Simulation summary

Within r2SCAN+rVV10 with HSE06 band edges, Cl on Se's site in ScSiSe3 (R-3) (in the growth that favours it most) is found to have a midgap formation energy of 0.78 eV.
Ir4GaAl3 (P4/mmm) was studied in DFT-r2SCAN, where its theoretical energy gap including spin-orbit interaction equals 0.00 eV.
marcasite-type FeSe2 (Pnnm) was studied in MS2, where its length of lattice vector a equals 4.754 angstrom, its lattice parameter b equals 5.759 angstrom and its unit cell dimension c equals 3.596 angstrom. In the lab, it shows a = 4.783, b = 5.777, c = 3.579 Å (50 K, diffraction, on the paper's own axes).
Within r2SCAN+U, RaNiCm<sub>2</sub>O<sub>5</sub> (Immm, no. 71) is found to have an electron effective mass of 1.00 m0.
Ca<sub>3</sub>LaZn<sub>8</sub> (P3m1, no. 156) was studied in DFT-r2SCAN, where its ε<sub>2</sub> at 0.5 eV excluding the intraband (Drude) term equals 77, its ε<sub>2</sub> at 0.75 eV excluding the intraband (Drude) term equals 51, its ε<sub>2</sub> at 1 eV excluding the intraband (Drude) term equals 47, its ε<sub>2</sub> at 1.25 eV excluding the intraband (Drude) term equals 40, its ε<sub>2</sub> at 1.5 eV excluding the intraband (Drude) term equals 34 and its ε<sub>2</sub> at 2 eV excluding the intraband (Drude) term equals 18.
Within r2SCAN+U, WMoF<sub>6</sub> (R-3, no. 148) is found to have a B/G of 1.62, a compressional wave velocity of 2.88 km s⁻¹, a transverse acoustic velocity of 1.68 km s⁻¹, an average acoustic velocity of 1.86 km s⁻¹, a Debye temperature of 228 K and a lower limit of lattice thermal conductivity of 0.59 W/(m K).
RbNbSBr<sub>4</sub> (C2, no. 5) was studied in r2SCAN+rVV10 shifted to the HSE06 gap, where its theoretical energy difference ΔE (absorption onset minus band gap) equals 0.20 eV, its direct absorption onset at α = 10 μm⁻¹ equals 3.22 eV, its direct optical absorption coefficient α at λ = 589 nm equals 0.00 per μm and its ideal solar cell efficiency for a 0.5 μm thick absorber with direct absorption only equals 6.8 %.
ScZr<sub>3</sub>In (Cmcm, no. 63) was studied in DFT-r2SCAN, where its rigidity modulus equals 34.4 GPa, its E-modulus equals 90.7 GPa, its negative ratio of transverse to axial strain equals 0.32, its crystal density equals 6.27 g/cm3, its inverse volume compressibility equals 84.1 GPa and its universal anisotropic index equals 1.3.
BaPtBiO<sub>6</sub> (P312, no. 149) was studied in DFT-PBEsol, where its lowest q = 0 optical phonon frequency ν<sub>opt</sub> (minus sign if imaginary) equals 89.83 1/cm.
Sr<sub>2</sub>Pd<sub>3</sub>Bi<sub>4</sub> (I4/mmm, no. 139) was studied in r2SCAN+rVV10, where its N(E<sub>F</sub>) with SOC equals 0.40 per eV per atom.
the interface between VSi<sub>2</sub> and Si(110), with Sr segregated at the interface was studied in r2SCAN with HSE06 band edges (remark: this method failed its lab check), where its barrier height Φ<sub>Bn</sub> equals 0.31 eV and its barrier height Φ<sub>Bp</sub> equals 0.81 eV.
KAgCu<sub>2</sub>Br<sub>4</sub> (I222, no. 23) was studied in DFT-r2SCAN, where its total (electronic + ionic) dielectric constant equals 7.0.